DFT results

According to r²SCAN, double perovskite TiZnGd2O6 (at 300 K) has a frequency ω at which the normalized cumulative κL reaches 50% of 52 cm⁻¹ and a frequency ω at which the normalized cumulative κL reaches 90% of 170 cm⁻¹.

In the lab, Zr (P63/mmc) shows a C33 of 165 GPa (hexagonal, single crystal, 298 K), a C44 of 32 GPa (single crystal, ultrasonic) and a C66 of 35.5 GPa (α, single crystal). According to HSE06+D3, alpha-zirconium has a c33 of 197 GPa, a c44 of 45.4 GPa and a c66 of 58.9 GPa.